DFT results

- cerium iridium gallium hydride (CeIrGaH) (space group P4/nmm, #129): r²SCAN Ce–H nearest-neighbor distance 2.45 Å, Ir–Ga nearest-neighbor distance 2.49 Å
- CaLaMnNbO6 (space group Pc, #7): r2SCAN+U magnitude of the La quadrupole coupling constant 101 MHz, highest nuclear quadrupole resonance frequency of lanthanum 20.4 MHz, manganese electric field gradient (V_zz) 6.19 ×10²¹ V/m², η_Q(Mn) 0.10, magnitude of the Mn quadrupole coupling constant 49.4 MHz, highest nuclear quadrupole resonance frequency of manganese 14.8 MHz
- scandium titanium boride (ScTiB4) (space group P6/mmm, #191): r²SCAN minimum over directions of the r2SCAN phonon-limited resistivity ρ at room temperature 6.78 micro-ohm cm, maximum-to-minimum directional resistivity ratio from the r²SCAN functional 1.17, ρ_ph(77 K) from Ziman's formula with r2SCAN 0.16 micro-ohm cm, relative temperature coefficient of the electron-phonon resistivity, d(ln ρ)/dT, at room temperature 0.561 % per K, Drude relaxation time at room temperature (r2SCAN) 24.2 fs, intraband plasma energy at the r2SCAN level 5.33 eV
- rhombohedral perovskite LaCuO3: MS-PBEl mean density of states in a window of roughly ±0.4 eV centred on E_F 0.242 states/eV per atom
- Hf(O2)(SO4) (space group Pnma, #62): HSE calculated direct band gap 4.94 eV, calculated E_g^SOC 4.94 eV, calculated minimum direct band gap with spin-orbit coupling 4.94 eV
- chalcopyrite InGaAs2: HSE calculated energy gap 0.9 eV; vs measured: Ga0.5In0.5As (alloy, F-43m): band gap = 0.72 eV (polycrystal, 300 K, direct, n = 5e16 to 2.5e18 cm-3, photoconductivity)
- δ-WC: HSE06 + SOC Seebeck coefficient S of the undoped material at room temperature 2 μV K⁻¹, Seebeck coefficient S of the undoped material at 600 K 7 μV K⁻¹, Seebeck coefficient S of the undoped material at 900 K 14 μV K⁻¹
- calcium aluminum germanide (Ca2AlGe2) (space group C2/m, #12): r²SCAN aluminum electric field gradient (V_zz) 0.47 ×10²¹ V/m², η_Q(Al) 0.67, magnitude of the Al quadrupole coupling constant 1.67 MHz, highest nuclear quadrupole resonance frequency of aluminum 0.466 MHz
- wurtzite GaN, Mg–Cd defect pair (Mg_{Ga}–Cd_{Ga}): HSE (remark: shallow levels aren't counted) highest thermodynamically stable charge state 0 e, lowest charge at which the defect is stable -2 e
- monolayer BiOI on Mg(10-10): r2SCAN+rVV10 with HSE06 band edges (remark: this method failed a lab check: a barrier's change between two contacts, against spectra) φ_Bp 2.769 eV
- Ge2SSe3 (space group Cm, #8): GLLB-SC average electron effective mass 0.55 m_0
- α-NaFeO2-type KBiSe2: optB88-vdW calculated direct band gap 1.42 eV; vs measured: KBiSe2 (alloy, Fm-3m): band gap = 0.84 eV (diffuse reflectance)
- Ca2P2O7 (space group C2/m, #12): r²SCAN average electron effective mass 0.54 m_0
- orthorhombic SiSe2, Se-site Br (Br_{Se}): HSE ZPL energy for hole capture by the 0 charge state 1.60 eV, Franck-Condon shift d_FC for capture of a hole by a center of charge 0 1.05 eV, mean phonon energy of the q → q + 1 hole-capture transition with q = 0 20 meV, Huang–Rhys factor (lower bound) for hole capture in the 0 charge state 53.2, classical hole capture barrier from the configuration coordinate diagram (initial charge 0) 0.07 eV
- 12H AlON polytypoid (Al6O3N4) (space group P63/mmc, #194): a symmetry test for piezoelectricity maximum energy harvesting figure of merit e31,f²/ε 0.0 GPa, d_h 0.0 pC/N, largest shear component of the piezoelectric tensor d_ij 0.0 pC/N, maximum thickness-shear mode (TSM) coupling k² 0.0 %
- francium silver indium bromide (Fr2AgInBr6) (space group Fm-3m, #225): r2SCAN+rVV10 mean Bader charge on francium atoms 0.87 e, mean Bader charge on silver atoms 0.58 e, mean Bader charge on indium atoms 1.50 e, mean Bader charge on bromine atoms -0.64 e
- strontium calcium oxide (SrCa4O5) (space group C2/m, #12), Sr-site Li (Li_{Sr}): r2SCAN with HSE06 band edges (remark: further charges may be stable) zero-phonon line (ZPL) for electron capture at q = 0 4.25 eV, E_rel (e⁻ capture at q = 0) 0.92 eV, average phonon energy for electron capture in charge state 0 52 meV, Huang–Rhys factor S (lower bound, electron capture, q = 0) 17.7, classical energy barrier to non-radiative electron capture by the defect in charge state 0 2.99 eV, peak photon energy emitted if electron capture by the 0 charge state is radiative 3.33 eV
- LiBaSb (space group P63/mmc), electrons: r2SCAN + SOC (remark: The undoped crystal's own electrons and holes change the coefficient by 10 μV/K or more up to 10¹⁸ per cm³ at 900 K, and the second set's often at heavier doping and lower temperature too. Those values hang on the gap, and on giving electrons and holes the same relaxation time. r2SCAN usually makes a gap too narrow. HSE06 gives these bands a gap of 1.04 eV) Seebeck coefficient at 600 K and a carrier concentration of 1e+18 cm⁻³ -606 μV K⁻¹, Seebeck coefficient at 600 K and a carrier concentration of 1e+19 cm⁻³ -409 μV K⁻¹, Seebeck coefficient at 600 K and a carrier concentration of 1e+20 cm⁻³ -220 μV K⁻¹, Seebeck coefficient at 600 K and a carrier concentration of 1e+21 cm⁻³ -84 μV K⁻¹
- francium indium bromide (FrIn3Br8) (space group P-3m1, #164): r2SCAN+rVV10 francium electric field gradient (V_zz) -16.2 ×10²¹ V/m², η_Q(Fr) 0.00
- Bi2Cu2O2SeS (space group P4mm, #99): r2SCAN + SOC (remark: The undoped crystal's own electrons and holes change the coefficient by 10 μV/K or more up to 10¹⁸ per cm³ at 300 K, up to 10¹⁹ at 600 K and up to 10²⁰ at 900 K, and the second set's often at heavier doping and lower temperature too. Those values, of which some even have their sign reversed, hang on the gap, and on giving electrons and holes the same relaxation time. r2SCAN usually makes a gap too narrow. HSE06 gives these bands a gap of 0.82 eV) intrinsic electrical conductivity in the a direction divided by the relaxation time at room temperature 0.0072 ×10¹⁸ per Ω m s, intrinsic electrical conductivity in the a direction divided by the relaxation time at 600 K 0.47 ×10¹⁸ per Ω m s, intrinsic electrical conductivity in the a direction divided by the relaxation time at 900 K 2.5 ×10¹⁸ per Ω m s, undoped conductivity σ along lattice vector c divided by scattering time τ at room temperature 0.0036 ×10¹⁸ per Ω m s, undoped conductivity σ along lattice vector c divided by scattering time τ at 600 K 0.16 ×10¹⁸ per Ω m s, undoped conductivity σ along lattice vector c divided by scattering time τ at 900 K 0.58 ×10¹⁸ per Ω m s
- B-type Dy2O3, interstitial Br atom (Br_{i}): r²SCAN (remark: with the framework broken) binding energy of a single interstitial Br atom -4.11 eV
- Cu5IrCl12 (space group C2/m): r2SCAN+U+rVV10 net spin moment 0.2 μB per atom
- FeNi5Zn2 (space group I4/mmm): r²SCAN orbital-resolved DOS at E_F for Fe 3d (eV⁻¹ per Fe atom) 0.24, orbital-resolved DOS at E_F for Ni 3d (eV⁻¹ per Ni atom) 0.40, orbital-resolved DOS at E_F for Zn 3d (eV⁻¹ per Zn atom) 0.007
- Hg2SeTe (space group I-42d): DFT-LDA volume 31 Å³ per atom